{"formula": "monoclinic CdLi2Cl4", "sg": "Pc, No. 7", "xc": "a learned potential, harmonic, on a structure that the potential relaxed and DFT didn't", "edge ratio ν_high/ν_low of the lowest-lying vibrational band gap predicted by an ML potential (1 for a gapless spectrum)": 1.05, "MLIP zero-point energy E_ZPE [meV atom⁻¹]": 34.5, "harmonic lattice entropy at 298 K from ML force field phonons [J/(mol K)]": 232.4}
{"formula": "orthorhombic CuAc2CsS4", "sg": "Cmcm, No. 63", "case": "element: Cu", "xc": "PBEsol, harmonic, at constant volume", "harmonic lattice specific heat at 298 K computed with the PBEsol functional [J/(mol K)]": 189.6}
{"formula": "hexagonal Tc3Nb3K2Te6", "sg": "P-6, No. 174", "xc": "PET-MAD, harmonic, at constant volume, on a structure that the potential relaxed and DFT didn't", "harmonic phonon heat capacity at 298 K calculated with a machine-learned potential [J/(mol K)]": 336}
{"formula": "BaNiS2", "sg": "P4/nmm", "experiment": "Sommerfeld coefficient 2.148 mJ/(mol K²) (below 8 K, by relaxation calorimetry, on single crystals)", "xc": "PBEsol+DMFT at 600 K with a fixed double counting, paramagnetic", "E_g (DMFT, paramagnetic) [eV]": 0.0, "DMFT mass enhancement": 1.6, "DMFT Sommerfeld coefficient C_el/T per formula unit [mJ/(mol K²)]": 7.7, "highest DMFT-calculated instantaneous local moment along the quantization axis [Bohr magnetons]": 1.11, "largest dynamically screened local magnetic moment along a single axis in the paramagnetic phase (DMFT) [Bohr magnetons]": 0.3}
{"formula": "cubic AlAu2Li", "sg": "Fm-3m, No. 225", "xc": "PET-OMAD-S (machine-learned potential)", "lowest zone-center optical phonon frequency (negative if imaginary) [cm⁻¹]": 78.39, "directionally averaged linear coefficient of thermal expansion (CTE) at 300 K [ppm/K]": 19.36, "macroscopic Grüneisen parameter at 300 K": 2.361, "C_p at 300 K [J/(mol K)]": 94.64, "absolute entropy at 298.15 K [J/(mol K)]": 146.24}
{"formula": "cubic V3Ta", "sg": "Fm-3m, No. 225", "xc": "PBEsol", "directionally averaged linear coefficient of thermal expansion (CTE) at 300 K [ppm/K]": 8.101, "macroscopic Grüneisen parameter at 300 K": 1.667, "C_p at 300 K [J/(mol K)]": 99.48, "absolute entropy at 298.15 K [J/(mol K)]": 131.92}
{"formula": "zinc-blende AlP", "experiment": "linear thermal expansion coefficient 4.5 10⁻⁶/K (300 K), heat capacity 42 J/(mol K) (zincblende, 298.15 K), standard entropy 47.3 J/(mol K) (zincblende, 298.15 K)", "xc": "PET-OMAD-S (machine-learned potential)", "directionally averaged linear coefficient of thermal expansion (CTE) at 300 K [ppm/K]": 2.843, "macroscopic Grüneisen parameter at 300 K": 0.421, "C_p at 300 K [J/(mol K)]": 41.46, "absolute entropy at 298.15 K [J/(mol K)]": 42.98}
{"formula": "cubic InRhLi2", "sg": "F-43m, No. 216", "xc": "PBEsol, harmonic", "PBEsol first phonon gap edge ratio (upper/lower, 1 if gapless)": 1.61, "PBEsol zero-point energy [meV atom⁻¹]": 42.5, "vibrational contribution to the entropy at T = 298 K from DFT-PBEsol [J/(mol K)]": 114.8}
{"formula": "orthorhombic RhH3", "sg": "Immm, No. 71", "xc": "a learned potential, harmonic, at constant volume, on a structure that the potential relaxed and DFT didn't", "harmonic phonon heat capacity at 298 K calculated with a machine-learned potential [J/(mol K)]": 40.0}
{"formula": "Er2NiSn6", "sg": "Cmmm", "xc": "PBEsol, quasi-harmonic to first order, at constant pressure, with the electrons' part, if any", "isobaric heat capacity C_p at 300 K (PBEsol) [J/(mol K)]": 225.9}
{"formula": "Heusler AlHfPd2", "sg": "Fm-3m, No. 225", "xc": "PBEsol, harmonic", "PBEsol first phonon gap edge ratio (upper/lower, 1 if gapless)": 1.51, "PBEsol zero-point energy [meV atom⁻¹]": 25.0, "vibrational contribution to the entropy at T = 298 K from DFT-PBEsol [J/(mol K)]": 160.4, "harmonic lattice specific heat at 298 K computed with the PBEsol functional [J/(mol K)]": 95.6}
{"formula": "H-phase Ti2CS", "case": "double counting: fixed, kelvin: 600", "experiment": "Ti2CS (MAX phase, P63/mmc): band gap 0 eV (a metal, no gap), Sommerfeld coefficient 3.8 mJ/(mol K²) (low-temperature heat capacity)", "xc": "PBEsol+DMFT at 600 K with a fixed double counting, paramagnetic", "E_g (DMFT, paramagnetic) [eV]": 0.0, "DMFT mass enhancement": 1.2, "DMFT Sommerfeld coefficient C_el/T per formula unit [mJ/(mol K²)]": 2.6, "largest dynamically screened local magnetic moment along a single axis in the paramagnetic phase (DMFT) [Bohr magnetons]": 0.1, "highest DMFT-calculated instantaneous local moment along the quantization axis [Bohr magnetons]": 1.55}
{"formula": "rhombohedral NbZr2B6", "sg": "R-3m, No. 166", "xc": "PET-OMAD-S (machine-learned potential)", "directionally averaged linear coefficient of thermal expansion (CTE) at 300 K [ppm/K]": 7.231, "macroscopic Grüneisen parameter at 300 K": 1.716, "C_p at 300 K [J/(mol K)]": 149.58, "absolute entropy at 298.15 K [J/(mol K)]": 114.57}
{"formula": "γ-VH2", "xc": "PET-OMAD-S (machine-learned potential)", "lowest zone-center optical phonon frequency (negative if imaginary) [cm⁻¹]": 1238, "directionally averaged linear coefficient of thermal expansion (CTE) at 300 K [ppm/K]": 10.12, "macroscopic Grüneisen parameter at 300 K": 2.039, "C_p at 300 K [J/(mol K)]": 27.447, "absolute entropy at 298.15 K [J/(mol K)]": 29.445}
{"formula": "CsCl-type HgLi", "xc": "PBEsol", "directionally averaged linear coefficient of thermal expansion (CTE) at 300 K [ppm/K]": 36.27, "macroscopic Grüneisen parameter at 300 K": 1.932, "C_p at 300 K [J/(mol K)]": 49.20, "absolute entropy at 298.15 K [J/(mol K)]": 79.46}
{"formula": "rhombohedral GaF3", "experiment": "heat capacity 89 J/(mol K) (298.15 K), standard entropy 96 J/(mol K) (298 K)", "xc": "PET-OMAD-S (machine-learned potential)", "directionally averaged linear coefficient of thermal expansion (CTE) at 300 K [ppm/K]": 22.53, "basal-plane linear expansion coefficient α_⊥ at 300 K [ppm/K]": 34.59, "CTE ∥ c at 300 K [ppm/K]": -1.591, "macroscopic Grüneisen parameter at 300 K": 0.734, "C_p at 300 K [J/(mol K)]": 83.60, "absolute entropy at 298.15 K [J/(mol K)]": 88.08}
{"formula": "tetragonal Pd4Nd8CaBa3O20", "sg": "I4, No. 79", "case": "element: Ca", "xc": "a learned potential, harmonic, on a structure that the potential relaxed and DFT didn't", "edge ratio ν_high/ν_low of the lowest-lying vibrational band gap predicted by an ML potential (1 for a gapless spectrum)": 1.28, "MLIP zero-point energy E_ZPE [meV atom⁻¹]": 51.3, "harmonic lattice entropy at 298 K from ML force field phonons [J/(mol K)]": 922, "Ca-projected average phonon frequency ⟨ω⟩ (ML potential) [cm⁻¹]": 150, "rms displacement of Ca along one axis at 298 K from a machine-learned potential [Å]": 0.115}
{"formula": "trigonal Hf2N", "sg": "P-3m1, No. 164", "xc": "PET-OMAD, quasi-harmonic to first order, at constant pressure (on a structure that the potential relaxed and DFT didn't)", "MLIP-predicted specific heat at constant pressure at 300 K [J/(mol K)]": 64.8}
{"formula": "cubic Al4Os3Ni", "sg": "Im-3m, No. 229", "xc": "PBEsol", "directionally averaged linear coefficient of thermal expansion (CTE) at 300 K [ppm/K]": 7.726, "macroscopic Grüneisen parameter at 300 K": 1.886, "C_p at 300 K [J/(mol K)]": 183.28, "absolute entropy at 298.15 K [J/(mol K)]": 215.52}
{"formula": "rhombohedral MgCaSi2O6", "sg": "R-3, No. 148", "experiment": "MgCaSi2O6 (diopside, C2/c): heat capacity 166.5 J/(mol K) (298 K); MgCaSi2O6 (C2/c): standard entropy 143.1 J/(mol K) (298 K); MgCaSi2O6 (diopside, C2/c): refractive index 1.685 (single crystal, at 589 nm, mean of the principal indices), size of the birefringence 0.029 (single crystal, natural gem mineral)", "xc": "PBEsol", "C_p at 300 K [J/(mol K)]": 165.5, "absolute entropy at 298.15 K [J/(mol K)]": 126.4, "directionally averaged long-wavelength refractive index": 1.711, "signed birefringence (n_ε − n_ω)": -0.018}
{"formula": "hexagonal CrSi2", "experiment": "linear thermal expansion coefficient 13 10⁻⁶/K (hexagonal), linear thermal expansion coefficient 9.2 10⁻⁶/K (in the basal plane, 293 to 873 K), linear thermal expansion coefficient 7.51 10⁻⁶/K (along c, 295 to 800 K, powder X-ray diffraction), Grüneisen parameter 2 (295 K, approximate), heat capacity 63.58 J/(mol K) (298.15 K)", "xc": "PBEsol", "lowest zone-center optical phonon frequency (negative if imaginary) [cm⁻¹]": 205.3, "directionally averaged linear coefficient of thermal expansion (CTE) at 300 K [ppm/K]": 7.528, "basal-plane linear expansion coefficient α_⊥ at 300 K [ppm/K]": 8.123, "CTE ∥ c at 300 K [ppm/K]": 6.338, "macroscopic Grüneisen parameter at 300 K": 1.646, "C_p at 300 K [J/(mol K)]": 61.38}
{"formula": "rhombohedral Bi2PbPo2Te2", "sg": "R-3m, No. 166", "xc": "PET-MAD, harmonic, on a structure that the potential relaxed and DFT didn't", "edge ratio ν_high/ν_low of the lowest-lying vibrational band gap predicted by an ML potential (1 for a gapless spectrum)": 1, "MLIP zero-point energy E_ZPE [meV atom⁻¹]": 13.1, "harmonic lattice entropy at 298 K from ML force field phonons [J/(mol K)]": 378.7}
{"formula": "RuAl", "sg": "P213", "xc": "PET-OMAD-S (machine-learned potential)", "lowest zone-center optical phonon frequency (negative if imaginary) [cm⁻¹]": 109.5, "directionally averaged linear coefficient of thermal expansion (CTE) at 300 K [ppm/K]": 8.589, "macroscopic Grüneisen parameter at 300 K": 1.845, "C_p at 300 K [J/(mol K)]": 45.08, "absolute entropy at 298.15 K [J/(mol K)]": 51.80}
{"formula": "tetragonal Li4OI2", "sg": "I4/mmm, No. 139", "xc": "PET-MAD, harmonic (on a structure that the potential relaxed and DFT didn't)", "edge ratio ν_high/ν_low of the lowest-lying vibrational band gap predicted by an ML potential (1 for a gapless spectrum)": 1.23, "MLIP zero-point energy E_ZPE [meV atom⁻¹]": 45.3, "harmonic lattice entropy at 298 K from ML force field phonons [J/(mol K)]": 203.0, "harmonic phonon heat capacity at 298 K calculated with a machine-learned potential [J/(mol K)]": 151.2}